r2SCAN meta-GGA run on potassium hexafluorotitanate (P63mc) finished: cell volume per atom = 15 A^3/atom; vs measured: K2TiF6 (P-3m1): volume 14.63 Å³/atom (diffraction)
HSE06 hybrid DFT run on Sr5Ge2N6 (C2/c), (110) surface, ending in N over Sr, GeN, Sr, N and Sr, from the bulk band edges finished: surface ionisation energy = 3.1 eV
r2SCAN meta-GGA run on Co3MoHf2 (P63/mmc) finished: largest on-site spin moment (sphere-integrated) = 1.47 μ_B, min E(other magnetic orders) − min E(altermagnetic orders) = -31 meV per magnetic atom
r2SCAN meta-GGA run on Pd4CaP3 (P4/mmm) finished: ε2^inter(0.5 eV) = 39, ε2^inter(0.75 eV) = 30, ε2^inter(1 eV) = 21, ε2^inter(1.25 eV) = 14, ε2^inter(1.5 eV) = 12, ε2^inter(2 eV) = 8.3
r2SCAN+U run on AmMn2Ca3O8 (P4mm) finished: magnetic moment per atom = 0.4 μB/atom
r2SCAN meta-GGA run on Pd2SmGe (Pnma) finished: ħω_p = 2.27 eV, r.m.s. Fermi speed = 3.17 ×10⁵ m/s, electrical resistivity times electron MFP = 32.3 ×10⁻¹⁶ Ω m², lowest plasma frequency ωp = 1.74 eV, largest intraband plasma frequency = 2.56 eV, resistivity × MFP along the best axis = 25.7 ×10⁻¹⁶ Ω m²
r2SCAN meta-GGA run on IrNiBaSi2 (I-4m2), cell parameters taken from BaPtIrSi2 finished: computed energy gap = 0.0 eV
r2SCAN meta-GGA run on CsLaSi2O6 (P4/mmm), on the lattice of CsLaGe2O6 finished: ⟨dNN⟩ = 2.101 Å, avg. NN distance at the Si site (6 neighbors) = 1.966 Å
r2SCAN meta-GGA run on In7Pt2Y (I4/mmm) finished: number of electrons in occupied 4d states per Y atom = 2.4, Y 4d-band center vs. EF (occupied states) = -2.35 eV, number of electrons in occupied 5d states per Pt atom = 9.0, Pt 5d-band center vs. EF (occupied states) = -3.61 eV, number of electrons in occupied 5s states per In atom = 1.1, In 5s-band center vs. EF (occupied states) = -5.86 eV
r2SCAN with HSE06 band edges run on high-temperature lanthanum borate, O self-interstitial (remark: further charges may be stable) finished: (1+/0) donor level above the valence band = 0.59 eV, (1+/0) donor level below the conduction band = 5.66 eV, (0/2−) transition level above the valence band = 1.85 eV, (0/2−) transition level below the conduction band = 4.40 eV
r2SCAN meta-GGA run on Sr5Ge2Si (I4/mcm) finished: Vzz at the Ge nucleus = 11.1 ×10²¹ V/m², asymmetry parameter of the electric field gradient at Ge = 0.13, Ge NQCC (absolute value) = 52.4 MHz, max. NQR freq. (Ge) = 8.72 MHz, Vzz at the Si nucleus = -0.40 ×10²¹ V/m², asymmetry parameter of the electric field gradient at Si = 0.00
r2SCAN+U run on RuCr3Sr8O16 (I422) finished: magnetic moment per atom = 0.0 μB/atom
r2SCAN meta-GGA run on hexagonal Mn5Si3 (P63/mcm) finished: maximum local magnetic moment = 3.25 μ_B, μ_0M_s = 1.62 T, Fermi-level spin polarization magnitude = 8 %, lowest energy among non-FM spin configurations, referenced to FM = 88 meV per magnetic atom; vs measured: ordered moment 2.3 μB (for Mn, the largest of the sites' moments)
r2SCAN shifted to the HSE06 gap run on Li2WO6Te (P21/c) finished: direct absorption edge (α = 1 μm⁻¹) = 4.98 eV, computed absorption onset energy minus bandgap = 0.06 eV, direct absorption edge (α = 10 μm⁻¹) = 5.20 eV, direct contribution to the absorption coefficient at 589 nm = 0.00 per μm, limiting efficiency of a 0.5-micrometre-thick solar cell based on the direct absorption spectrum = 0.0 %
r2SCAN meta-GGA run on NbTa3Li4O12 (R3) (remark: signs depend on the cell's orientation) finished: Pockels tensor component r33 = -26.4 pm/V, Pockels tensor component r51 = -13.0 pm/V, Pockels tensor component r13 = -8.34 pm/V, Pockels tensor component r22 = 3.24 pm/V, Pockels tensor component r11 = 0.31 pm/V, Pockels tensor component r41 = 0.02 pm/V
r2SCAN meta-GGA run on MgCaSbH (P4/nmm) finished: softest optical mode frequency at q = 0 (negative if unstable) = 86.15 cm^-1